Simulation summary

* CoPt2Zn in Cmmm: r2SCAN density of states at the Fermi energy 0.42 per eV per atom
* zinc blende CdTe in No. 216, point defect Te(i): r²SCAN+rVV10 with HSE06 band edges emission bandwidth at 300 K for electron capture by a center of charge +1 0.22 eV
* GdSn3V7WO28 in No. 1: r2SCAN cell volume per atom 17.7 Å^3/atom
* Ta5Zn in No. 123: r2SCAN lightness (L*) 79, a* coordinate in CIELAB color space 2, b* value 5, CIELAB chroma C* 5
* GeS2 in No. 14, with the lattice vectors of SiS2: PET-OMAD-S+D3(BJ) (machine-learned potential) lowest zone-center optical phonon frequency (negative if imaginary) 61.54 cm-1
* YPtZn2Al in No. 44: r2SCAN energy width ΔE of the hyperbolic window 0.00 eV, interband ε_2 averaged over 800–2500 nm 38
* amorphous titanium barium oxide (Ba/(Ti+Ba) = 0.21): r2SCAN (remark: a learned potential made the glass) static relative permittivity 23.585
* Zr2PdAu in No. 123: r2SCAN average partial charge on zirconium by Bader partitioning 1.35 e, average partial charge on palladium by Bader partitioning -1.16 e, average partial charge on gold by Bader partitioning -1.53 e
* Nd2Zr2O7 in C2/m, on the lattice of Gd2Zr2O7: HLE16 highest spin moment of any atom 3.149 Bohr magnetons [measured: unstrained Nd2Zr2O7 (cubic pyrochlore, Fd-3m): ordered moment = 1.26 μB (for Nd, 0.1 K, neutron diffraction)]
* Hf5Pd9P7 in No. 38: r2SCAN elastic constant C11 223 GPa, elastic constant C12 134 GPa, elastic constant C13 139 GPa, elastic constant C22 213 GPa, elastic constant C23 124 GPa, elastic constant C33 217 GPa
* Li5Fe3Co2RuAs6 in No. 25, double counting: fixed, bands: pbesol, kelvin: 600: PBEsol+DMFT at 600 K with a fixed double counting share of the density of states projected onto magnetic ions at the poorer gap edge in dynamical mean-field theory (0 if there is no gap or a wide band sets it) 0.00 %
* Cr2Ni3Rh3 in No. 47: r2SCAN Drude plasma frequency 4.75 eV, rms electron group velocity at E_F 3.52 ×10⁵ m/s, resistivity–mean free path product (ρλ) 8.43 ×10⁻¹⁶ Ω m², plasma frequency along the direction where it is lowest 4.10 eV, largest intraband plasma frequency 5.09 eV, resistivity × MFP along the best axis 7.28 ×10⁻¹⁶ Ω m²
* Ba2CaCo2O6 in R-3m: r²SCAN+U shifted to the HSE06 gap refractive index at 589 nm (E ⊥ c) 2.09, n_c(589 nm) 1.83
* C7H10O5 in No. 4: r²SCAN+rVV10 cell volume per atom 8.0 Å^3/atom [measured: volume = 8.64 Å³/atom (293 K, diffraction)]
* GaAl2BN4 in I-42m, at 9 GPa: r2SCAN (remark: without LO-TO splitting) highest phonon wavenumber at q = 0 (without LO–TO splitting) 845 cm-1
* NiPd2F8 in No. 12: r²SCAN+U shifted to the HSE06 gap calculated absorption onset relative to the band gap 0.04 eV, direct absorption onset at α = 10 μm⁻¹ 2.68 eV, absorption coefficient at 589 nm from direct transitions 0.00 per μm, ideal solar cell efficiency η (thickness L = 0.5 μm, direct absorption) 9.8 %